Mg2CuZn2 [Pmmn]
functional: r2SCAN
volume per atom: 16 Å³/atom

calcium zirconate [Pbam]
functional: r2SCAN
hydrostatic pressure coefficient of the energy gap: 21.1 meV/GPa
theoretical volumetric deformation potential of the energy gap: -3.42 eV
theoretical volume deformation potential of the minimum direct band gap: -3.47 eV
bulk modulus of elasticity: 162 GPa
measured: CaZrO3 (GdFeO3-type perovskite, Pnma): bulk modulus = 154 GPa (isothermal, from high-pressure compression)

Ca5Ga6O14 [Cmc2_1], electron transport
functional: HSE06 with spin–orbit coupling
900 K Seebeck coefficient when doped to 1e+18 carriers per cubic centimeter: -518 μV/K
900 K Seebeck coefficient when doped to 1e+19 carriers per cubic centimeter: -322 μV/K
900 K Seebeck coefficient when doped to 1e+20 carriers per cubic centimeter: -143 μV/K

LuWN3 [C2/c]
functional: r2SCAN
theoretical bandgap: 2.4 eV

HfPd6Te [P4/mmm]
functional: r2SCAN
ε_1 at 633 nm: 11
imaginary part of the dielectric function at 633 nm: 20

Ir8Rh2Co [C2/m], (001) slab, 11.6 Å slab
functional: r²SCAN-L
remark: doubtful: it includes the strain energy of another functional's geometry
surface energy σ: 2.8 J/m^2

La2RuPt3Ge4 [P-4m2]
functional: r2SCAN
unscreened free-carrier plasma energy ħω_p: 3.76 eV
minimum principal-axis bare plasma energy ħω_p,min: 1.45 eV
lowest plasmon energy ħω_pl: 13.89 eV
total solar absorptance of an opaque surface: 45 %
daylight transmission at 10 nm thickness: 27 %
energy width ΔE of the hyperbolic window: 0.00 eV

Ca4Hf3O10 [I4/mmm]
functional: MACE-MPA-0 (machine-learned potential)
minimum optical phonon frequency ω_min at the Γ point (imaginary modes negative): -148.4 cm^-1

Zr2MoO6 [P-1]
functional: r²SCAN+U
elastic tensor component C45: -3.3 GPa
elastic tensor component C46: -0.3 GPa
elastic tensor component C56: -9.9 GPa

Li4Zn(NH2)6 [C222_1]
functional: r2SCAN
remark: signs depend on the cell's orientation
linear electro-optic coefficient r63: -1.74 pm/V
linear electro-optic coefficient r52: -1.46 pm/V
linear electro-optic coefficient r41: -1.10 pm/V

KHBr2 [R-3m], -3.6% strain applied along the [1-100] axis
functional: HSE06+BSE
binding energy of the lowest Q = 0 exciton: 1.236 eV
E_opt (first bright exciton): 4.373 eV
real part of the complex refractive index at 589 nm with excitonic effects: 1.801

SnSe2 on MoO3
functional: HSE06 with r²SCAN's spin-orbit shift
remark: unreliable, as it has next to no gap
theoretical bandgap of MoO3: 3.04 eV
theoretical bandgap of SnSe2: 1.45 eV

La4RhZn [F-43m]
functional: r2SCAN
CIELAB lightness L*: 85
a* (CIELAB colour): -1
yellowness (b*): 10
CIELAB chroma C*: 10

CmPd3 [Pm-3m]
functional: r2SCAN
theoretical bandgap: 0.0 eV

Cu2ZnSnS4 [I-4], Zn 2p core level, reference: zinc, in space group 194
functional: r2SCAN
binding energy E_B (E_VBM = 0): 1021.93 eV
binding energy shift ΔE_B: 0.13 eV
initial-state contribution to the binding energy shift: -0.83 eV
relaxation contribution to the binding energy shift: 0.96 eV

film of P2/c MgWO4(110) on Fd-3m C(110)
functional: r²SCAN+rVV10 with HSE06 band edges
valence band discontinuity ΔE_v (positive if higher in MgWO4): -2.43 eV
conduction band discontinuity ΔE_c (positive if higher in MgWO4): -2.92 eV

LaAuZn2 [R3m]
functional: WC
density of states N(E) averaged over approximately E_F ± 0.2 eV: 0.891 states/eV per atom
mean Fermi velocity ⟨v_F⟩: 3.721 10⁵ m/s

K3Pm2TmSe6 [C2/m]
functional: r²SCAN+rVV10
volume per atom: 29 Å³/atom

Cs2Al2As2S [C2/m]
functional: B3LYP
volume per atom: 31 Å³/atom

SbS2 [P21]
functional: r²SCAN+rVV10
volume per atom: 24 Å³/atom

baddeleyite-type hafnium oxide, defect pair of N in an interstitial position and N in an interstitial position
functional: HSE06
remark: the host may rearrange around N_i–N_i(-4); N_i–N_i(-4) may not be converged
ε(2-/4-) − E_v: 4.01 eV
E_c − ε(2-/4-): 1.68 eV

manganese(III) metaphosphate [P-1]
functional: r²SCAN+U
Bader volume averaged over Mn sites: 8.0 Å³
Bader volume averaged over P sites: 2.9 Å³
Bader volume averaged over O sites: 15.8 Å³

Ag2ThBr6 [P-31m]
functional: rVV10
remark: without LO-TO splitting
highest Γ-point phonon frequency: 174 cm^-1

Sr4CaMg [C2/c]
functional: r2SCAN
ρλ along the worst axis: 49.7 ×10⁻¹⁶ Ω m²

lanthanum tungsten nitride [R3c]
functional: r²SCAN with spin–orbit coupling
remark: The undoped crystal's own electrons and holes change the coefficient by 10 μV/K or more up to 10¹⁸ per cm³ at 900 K, and the second set's often at heavier doping and lower temperature too. Those values hang on the gap, and on giving electrons and holes the same relaxation time. r2SCAN usually makes a gap too narrow. HSE06 gives these bands a gap of 1.91 eV
ratio of electrical conductivity to relaxation time at 900 K without doping: 0.0050 ×10¹⁸ per Ω m s

Pd(111) on CoSi2(111) (fluorite structure)
functional: r²SCAN+rVV10
remark: this method failed its lab check
interface separation energy: 4.20 J/m^2
work of adhesion (capped at twice the metal surface energy): 3.78 J/m^2
angle of contact: 0 degrees

Pd2In3 [P-3m1]
functional: r2SCAN
enthalpy of formation: -0.6 eV per atom
measured: formation enthalpy = -285 kJ/mol (300 K, high-temperature direct drop calorimetry)

KZn(O2)Cl3 [P2_1/c]
functional: r²SCAN+rVV10
mean net atomic charge of K from Bader analysis: 0.87 e
mean net atomic charge of Zn from Bader analysis: 1.16 e
mean net atomic charge of Cl from Bader analysis: -0.67 e
mean net atomic charge of O from Bader analysis: -0.01 e

Cs2RbTlI4 [P2/m]
functional: r²SCAN+rVV10
enthalpy of formation: -1.5 eV per atom

single-layer TiS3 in contact with Pb(111)
functional: r²SCAN+rVV10
work of adhesion W_adh for rigid separation: 0.500 J/m^2
sheet-to-surface distance: 3.23 angstrom
WF of the contact: 3.81 eV
VL shift on addition of the two-dimensional layer: 1.13 eV

P63/mmc NiSb(10-11) on Fm-3m TiC(100)
functional: r²SCAN+rVV10
work of separation per unit area: 2.19 J/m^2
shortest distance across the interface: 1.87 angstrom
ΔΦ (NiSb relative to TiC): -0.122 eV

Pd(111) coating on MgF2(110)
functional: r²SCAN+rVV10
separation between the metal and substrate slabs: 2.18 angstrom